Computed values

Ba4SbTe2I (space group P2/m)
functional: r2SCAN+rVV10
energy above the hull (EAH): 23 meV atom⁻¹
E_coh per atom: 4.14 eV atom⁻¹
volumetric mass density: 4.99 g cm⁻³
spin-orbit-corrected formation energy per atom: -1.863 eV atom⁻¹

CsCl-type NiSi
functional: DFT (r2SCAN)
plasma frequency ωp: 5.91 eV
root-mean-square Fermi velocity: 8.29 ×10⁵ m/s
ρ0λ product: 12.4 ×10⁻¹⁶ Ω m²
lab value: NiSi (Pnma): plasma energy 3.8 eV (Drude fit to optical constants)

rhombohedral Al7P4As3 (space group No. 146)
functional: vdW-DF2
heat of formation: -0.78 eV atom⁻¹

monoclinic Y3NiAl3 (space group No. 12)
functional: DFT (r2SCAN)
heat of formation: -0.49 eV atom⁻¹

rhombohedral Ag2Cd3P10 (space group No. 160), substitutional germanium on the phosphorus site, Wyck. 3a, frac. coords. 0 0 0.53
functional: r2SCAN with HSE06 band edges
number of unpaired spins in charge state 0: 1
number of unpaired spins in charge state -1: 0.00

Ga2AlAsSb2 (space group Imm2)
functional: DFT (PBEsol)
calculated direct band gap: 0.524 eV

rhombohedral La6UO12 (space group No. 148), biaxial ε∥ = +1.5%, (0001) plane
functional: v2-sregTM
direction-averaged hole mass mh (harmonic mean): 3.379 m0

trigonal Sn2As2Te5 (space group No. 164), P-3m1 ordering, 14% unlike pairs
functional: DFT (LDA)
remark: doubtful: it includes the strain energy of another functional's geometry
total energy with respect to the P-3m1 configuration with 29% unlike-atom pairs: 1.492 meV atom⁻¹

orthorhombic HoAu3 (space group No. 59)
functional: revTPSS
lattice parameter a: 4.951 Å
unit-cell edge length b: 6.002 Å
cell length c: 5.093 Å
lab value: a = 4.966, b = 6.06, c = 5.086 Å (diffraction, on the paper's own axes)

monoclinic Cd3Zn2STe4 (space group No. 8), at a pressure of 1 GPa
functional: hybrid DFT (HSE06)
calculated direct band gap: 1.648 eV
direction-averaged hole mass mh (harmonic mean): 0.262 m0

monoclinic CdPtGeO5 (space group No. 15), substitutional fluorine on the oxygen site, Wyckoff 4e, x = 0, y = 0.09, z = 0.25, equilibrated with the competing phases the compound would decompose into
functional: r2SCAN with HSE06 band edges
E_form (EF at midgap): 1.58 eV

tetragonal Sc2Se (space group No. 139)
functional: DFT (PBEsol)
electronic DOS in a window of about ±0.2 eV centered on the Fermi energy: 0.808 states/eV per atom